{"compound": "AmOCl", "space_group": "P4/nmm", "method": "DFT (r2SCAN)", "elastic stiffness C11 [GPa]": 151, "elastic stiffness C12 [GPa]": 54.5, "elastic stiffness C13 [GPa]": 57.1, "elastic stiffness C33 [GPa]": 84.4, "elastic stiffness C44 [GPa]": 35.1, "elastic stiffness C66 [GPa]": 56.0}
{"compound": "cubic IrGaGe", "space_group": "F-43m", "method": "DFT (r2SCAN)", "electronic density of states at the Fermi level N(E_F) [per eV per atom]": 0.55}
{"compound": "CsAu(110) (Pm-3m)/Ge(100) (Fd-3m) junction, lattice match 2", "method": "r2SCAN+rVV10", "shortest film–substrate distance [Å]": 2.46, "interface dipole Δ [eV]": -2.36}
{"compound": "tetragonal Ca2MgCu3Sn4", "space_group": "P-4m2", "method": "DFT (r2SCAN)", "remark": "metallic, and in good metals electrons carry most of the heat", "bulk/shear modulus ratio": 2.52, "P-wave velocity V_P [km s⁻¹]": 4.09, "transverse elastic wave velocity v_t [km s⁻¹]": 2.09, "mean sound velocity v_m [km s⁻¹]": 2.34, "Debye temperature (Θ_D) [K]": 248, "minimum lattice contribution to the thermal conductivity [W/mK]": 0.58}
{"compound": "RbTiO(AsO4)", "space_group": "Pna21", "method": "DFT (r2SCAN)", "formation energy relative to the convex hull [meV atom⁻¹]": 0.0, "E_coh [eV atom⁻¹]": 5.16, "crystallographic density D_x [g/cm3]": 4.00, "lab value": "density 4.018 g/cm³ (single crystal)"}
{"compound": "monoclinic RbNb2PS10", "space_group": "Pc", "system": "calculated at 300 K", "method": "DFT (r2SCAN)", "median phonon group velocity (heat-carrying modes, κ_max direction) [km s⁻¹]": 1.4, "median lifetime of the phonons responsible for heat conduction along the easiest heat-flow direction [ps]": 1.6}
{"compound": "orthorhombic KPdUSe3", "space_group": "Cmcm", "method": "r2SCAN+rVV10", "energy separation to the next valence band of the same spin [eV]": 0.00}
{"compound": "cubic Sm3Au3Sb4", "space_group": "I-43d", "method": "r2SCAN and r2SCAN+rVV10", "optical dielectric constant": 22.8, "ionic dielectric constant": 6.11, "index of refraction": 4.78, "birefringence δ": 0.000, "normal-incidence reflectivity from ε_∞": 0.428, "electronic polarizability [Å³ per formula unit]": 51.6}
{"compound": "trigonal Ba3MgPt2O9", "space_group": "P-3m1", "method": "DFT (r2SCAN)", "mean on-site force constant Φ_ii of Ba [N/m]": 105, "mean on-site force constant Φ_ii of Mg [N/m]": 109, "mean on-site force constant Φ_ii of Pt [N/m]": 604, "mean on-site force constant Φ_ii of O [N/m]": 152}
{"compound": "Mn2Fe4Pt3Ni3", "space_group": "P4mm", "method": "DFT-PBEsol", "stiffness matrix element C13 [GPa]": 163.9, "stiffness matrix element C33 [GPa]": 293.8, "stiffness matrix element C44 [GPa]": 121.6, "Voigt-Reuss-Hill Poisson ratio ν_VRH": 0.296}
{"compound": "RbY2CuS4", "space_group": "Cmcm", "system": "at 300 K", "method": "DFT (r2SCAN)", "κ_L along a [W/mK]": 4.3, "b-axis lattice thermal conductivity [W/mK]": 2.4, "c-axis lattice thermal conductivity [W/mK]": 2.6}
{"compound": "rock-salt InSe", "method": "DFT (LDA)", "remark": "without LO-TO splitting", "maximum zone-center phonon frequency (no LO-TO splitting) [cm^-1]": 105, "lab value": "InSe (gamma (layered), R3m): highest zone-centre phonon 227 cm⁻¹ (Raman)"}
{"compound": "tetragonal TiPt3In2", "space_group": "P4/mmm", "method": "DFT-PBEsol", "volume [Å3/atom]": 16.9}
{"compound": "rhombohedral CBrAs", "space_group": "R3m", "system": "-1.5% biaxial strain parallel to (0001)", "method": "DFT (LDA)", "volume [Å3/atom]": 24.2}
{"compound": "rhombohedral La2SnTe", "space_group": "R-3m", "method": "r2SCAN+rVV10", "partial DOS of La 5d states at E_F per eV and La atom": 0.15, "partial DOS of La 4f states at E_F per eV and La atom": 0.035, "partial DOS of Sn 5s states at E_F per eV and Sn atom": 0.00, "partial DOS of Sn 5p states at E_F per eV and Sn atom": 0.23, "partial DOS of Te 5s states at E_F per eV and Te atom": 0.001, "partial DOS of Te 5p states at E_F per eV and Te atom": 0.051}
{"compound": "monoclinic Mn2VO9", "space_group": "P2_1", "method": "r2SCAN+U+rVV10 and HSE06", "optical dielectric constant": 4.61, "index of refraction": 2.15, "birefringence δ": 0.452, "normal-incidence reflectivity from ε_∞": 0.133, "electronic polarizability [Å³ per formula unit]": 21.2, "max. polar LO freq. [cm^-1]": 1084}